Computed values

As measured, unstrained HfB2 (P6/mmm) has a volume of 9.90 Å³/atom (diffraction). PET-OMAD-S (machine-learned potential) predicts that AlB2-type HfB2 (under uniaxial strain of +1% in the [1-100] direction) has an atomic volume of 9.8 A^3/atom.